DFT results

We ran DFT (r2SCAN) on ScCuS2 (space group R-3m) and found that its calculated minimum direct band gap is 2.139 eV. When ScCuS2 (P3m1) is measured, the smallest direct gap is 2.3 eV (optical absorption). When Tb3CuSnS7 (space group P63) (at 600 K) is calculated with DFT (r2SCAN), the lattice contribution to the thermal conductivity parallel to a is 0.61 W/mK, the κ$_{lat}$ (b axis) is 0.61 W/mK and the κ$_{L}$,c is 0.73 W/mK. We ran DFT (r2SCAN) on NbHfBa$_{2}$Te$_{6}$ (space group P$\bar{1}$) and found that its calculated E$_{g}$ is 0.27 eV. We ran DFT (r2SCAN) on AlZnBS$_{4}$ (space group I$\bar{4}$) and found that its max. longitudinal piezo coefficient e is 0.15 C/m2, its max. longitudinal piezo coefficient d is 1.6 pC/N, its largest piezoelectric shear constant d is 4.4 pC/N, its hydrostatic charge coefficient d$_{h}$ (absolute value) is 0.0 pC/N, its maximum longitudinal piezoelectric voltage coefficient is 22.9 mV m/N and its max. coupling kt² is 0.2 %.